We ran DFT-r2SCAN on RuLa$_3$Mg in Pm$\bar{3}$m, no. 221 and found that its volume is 33.8 Å³ per atom. We ran DFT-r2SCAN on Hf4CNS2 in P-3m1 and found that its volume is 14.6 Å³ per atom. When LaAgInGa2 in Imm2 is calculated with PBEsol+D3, the volume is 21.1 Å³ per atom. We ran DFT-r2SCAN on InNi$_4$La in F$\bar{4}$3m, no. 216 and found that its volume is 15.2 Å³ per atom. When Zn$_3$PbS$_3$Te in P3m1, no. 156 is calculated with DFT-r2SCAN, the volume is 25.1 Å³ per atom. We ran DFT-r2SCAN on NiGe$_4$As$_2$ in Pnma, no. 62 and found that its volume is 19.6 Å³ per atom. When LaNaK$_2$F$_6$ in P2$_1$/c, no. 14 is calculated with DFT-r2SCAN, the volume is 17.6 Å³ per atom. When BiBa$_9$As$_2$O$_3$ in P$\bar{3}$m1, no. 164 is calculated with MACE-MPA-0 (machine-learned potential), the volume is 32.7 Å³ per atom. We ran r2SCANh on Sn$_2$BeMgP$_4$ in I$\bar{4}$, no. 82 and found that its volume is 22.2 Å³ per atom. When Nb$_5$B$_6$ in Cmmm, no. 65 is calculated with DFT-r2SCAN, the volume is 10.8 Å³ per atom. When Rh$_3$ReW$_2$ in P2$_1$/m, no. 11 is calculated with DFT-r2SCAN, the volume is 14.4 Å³ per atom. In experiments on PtTe2 (P-3m1), the volume is 24.43 Å³/atom (diffraction). We ran r2SCAN+rVV10 on PtTe$_2$ in P2$_1$/c, no. 14 and found that its volume is 24.9 Å³ per atom. We ran DFT-r2SCAN on Cu$_2$Rh$_2$Ni$_7$ in P$\bar{1}$, no. 2 and found that its volume is 11.4 Å³ per atom. When Al$_5$As$_4$Sb in I$\bar{4}$m2, no. 119 is calculated with PET-OMAD-S (machine-learned potential), the volume is 24.1 Å³ per atom. When RuI$_3$ in P$\bar{6}$2m, no. 189 is calculated with DFT-r2SCAN, the volume is 36.0 Å³ per atom. Measurements on PdF2 (P42/mnm) find a volume of 13.87 Å³/atom (diffraction). We ran r2SCAN+rVV10 on PdF$_2$ in P2$_1$/c, no. 14 and found that its volume is 13.9 Å³ per atom. We ran HISS+SOC on BiNiAuAg in P3m1, no. 156 and found that its volume is 19.3 Å³ per atom. When C16H8F6O6S2 (P-1) is measured, the volume is 11.34 Å³/atom (100 K, diffraction). We ran r2SCAN+D3(BJ) on C16H8F6O6S2 in P-1 and found that its volume is 11.1 Å³ per atom. When TlTeS in P1, no. 1 (biaxial ε$_∥$ = +1.5%, (001) plane) is calculated with MS1, the volume is 33.3 Å³ per atom. When ZnSr$_2$AsSb in Cmc2$_1$, no. 36 is calculated with PET-OMAD-S (machine-learned potential), the volume is 29.0 Å³ per atom. We ran DFT-PBEsol on Pb$_2$CaSrTeSeS$_2$ in Pm, no. 6 and found that its volume is 28.1 Å³ per atom. In the lab, C8H4O6U (C2/c) shows a volume of 11.80 Å³/atom (293 K, diffraction). We ran r2SCAN+rVV10 on C$_8$H$_4$O$_6$U in C2/c, no. 15 and found that its volume is 11.4 Å³ per atom. When MgHg3Se4 in P-43m is calculated with r2SCANh, the volume is 28.5 Å³ per atom. When Cd$_4$CuO$_5$ in C2/c, no. 15 is calculated with r2SCAN+U, the volume is 12.5 Å³ per atom. Experimentally, BaPr2NiO5 (Immm) has a volume of 14.85 Å³/atom (diffraction). When BaPr2NiO5 in Immm is calculated with r2SCAN+U, the volume is 15.2 Å³ per atom. When Sr$_3$N$_2$ in Ia$\bar{3}$, no. 206 is calculated with r2SCAN+rVV10, the volume is 22.7 Å³ per atom. We ran DFT-r2SCAN on Ga$_6$Pt$_3$La$_2$ in P$\bar{6}$2m, no. 189 and found that its volume is 20.1 Å³ per atom. We ran r2SCAN+rVV10 on K$_3$PS$_3$ in P2$_1$3, no. 198 and found that its volume is 28.2 Å³ per atom. When Y$_3$CaBa$_3$Te$_8$ in R$\bar{3}$m, no. 166 is calculated with r2SCAN+rVV10, the volume is 36.8 Å³ per atom. We ran DFT (LDA) on SnPb$_4$STe$_4$ in I4/mmm, no. 139 (uniaxially strained by -0.8% along [001]) and found that its volume is 31.0 Å³ per atom. We ran DFT-r2SCAN on SnGa$_2$Sc$_6$ in Immm, no. 71 and found that its volume is 22.1 Å³ per atom. When Tl2Sn2S3 in C2/m is calculated with DFT-PBEsol, the volume is 25.8 Å³ per atom.